Simulation summary

r2SCAN gives Ti (Cmcm) a states at the Fermi level of 0.99 per eV per atom. r2SCAN gives CuGaF5 (Immm) an electron mass (along b) of 7.6 m_e, an electron mass (along c) of 9.4 m_e and an electron mass (along a) of 15 m_e. r2SCAN with HSE06's shift gives amorphous Ge50Sb15Sn5Te30 (remark: a learned potential made the glass) a refractive index at 1550 nm of 5.081. r2SCAN+U gives Ca4MgO5 (#166) a calculated least direct gap of 4.82 eV. r2SCAN predicts that antimony-121 Mössbauer spectra of CaLaFeSbO6 (#1) has a mean isomer shift against InSb of 7.75 mm/s. Measurements on Fe3P (I-4) find an ordered moment of 1.83 μB (for Fe, neutron diffraction) and a saturation magnetisation of 1.19 T (tetragonal, 293 K). r2SCAN gives schreibersite (Fe3P) a largest atomic moment of 2.66 μB, a magnetisation of 1.79 T, a size of the spin polarisation at Fermi level of 36 % and a lead of parallel spins over the best other order of 49 meV per magnetic atom. r2SCAN predicts that the (11-20) surface plane of Y3Mg3Ir2Ag (#189) (terminated by 2 Mg over Ir2Ag) has a work function of 3.46 eV. r2SCAN+rVV10 predicts that the (101) surface of chalcopyrite ZnGeSb2 (I-42d) (ending in Sb over Zn, Sb and Ge and, on the other side, ending in Zn over Sb and Ge) has a mean surface energy of 0.76 J/m² and a mean tensile surface stress averaged over directions of 1.2 N/m.